Computed values

* manganese disulfate (C2/m, no. 12): HSE06 computed band gap 3.11 eV
* hydrogen bromide phase III (Cmc2$_{1}$, no. 36), (001) in-plane biaxial strain of +2.4%: HSE06@PBE computed band gap 5.94 eV
* NbVB$_{8}$ (C2/m, no. 12), at p = 12 GPa: HISS computed band gap 0.00 eV
* HoRh4B4 (P42/nmc): r2SCAN (remark: 4f levels left out) computed band gap 0.00 eV
* Ag3CrO6 (Cmc21): HSE06 computed band gap 0.00 eV
* copper aluminum selenide (P4$_{2}$/m, no. 84), (001) in-plane biaxial strain of +0.75%: PBEsol computed band gap 2.20 eV; vs measured: unstrained CuAlSe2 (I-42d): band gap 2.67 eV (295 K)
* Hg2AlBi5 (Cm): BEEF-vdW computed band gap 0.00 eV
* Cd$_{3}$GeN (Pm$\bar{3}$m, no. 221): AM05 computed band gap 0.00 eV